Calculated properties

- K4TiMn2As4 in No. 121: r²SCANh computed VBM–CBM gap 1.44 eV
- Te2MoO9 in No. 65: HSE06@PBE computed VBM–CBM gap 1.72 eV
- RbNaBe2F6 in No. 2: r2SCAN meta-GGA computed VBM–CBM gap 7.57 eV
- WS2, free-standing 2D crystal, +2.4% biaxial strain in its plane: HSE06 hybrid DFT computed VBM–CBM gap 1.96 eV
- SrBiSe2F in No. 129: HSE06+D3 computed VBM–CBM gap 0.91 eV
- Li2BaSnS4 in No. 121: DD-r²SCANH with spin-orbit coupling computed VBM–CBM gap 4.33 eV; vs measured: band gap = 3.07 eV (tetragonal)
- Tl2SeCl4 in P4/mmm: r²SCAN+rVV10 computed VBM–CBM gap 1.72 eV
- Lu2Si2O7 in No. 227: HSE06 hybrid DFT computed VBM–CBM gap 7.00 eV; vs measured: Lu2Si2O7 (C2/m): optical gap = 7.15 eV (10 K, exciton peak in synchrotron VUV luminescence excitation)
- MnBO4 in No. 82: DFT (PBE) computed VBM–CBM gap 0.82 eV
- YGa2 in No. 191, at 1 GPa: r²SCAN+SOC computed VBM–CBM gap 0.00 eV; vs measured: YGa2 (C32, P6/mmm) at ambient pressure: band gap = 0 eV (a metal, no gap)
- Al2TeSe, sheet, two layers, turned 180°, Se over a hollow: PBEsol+D3(BJ) computed VBM–CBM gap 1.34 eV
- AgInS2 in No. 166: HSE06 hybrid DFT computed VBM–CBM gap 1.04 eV; vs measured: AgInS2 (tetragonal chalcopyrite, I-42d): band gap = 1.87 eV
- rock-salt SrO in Fm-3m: SCAN computed VBM–CBM gap 3.73 eV; vs measured: band gap = 5.8 eV
- LiAgF2 in P63/mmc, (11-20) surface, 7.3 Å film: HSE06@PBE computed VBM–CBM gap 3.58 eV
- BeB2O4 in No. 36: r2SCAN meta-GGA computed VBM–CBM gap 8.64 eV
- NiAs-type CrTe in No. 194, -1% uniaxial strain along [11-20]: HSE06 hybrid DFT computed VBM–CBM gap 0.00 eV; vs measured: unstrained CrTe (B8_1 (NiAs type), P63/mmc): band gap = 0 eV (metallic, no gap)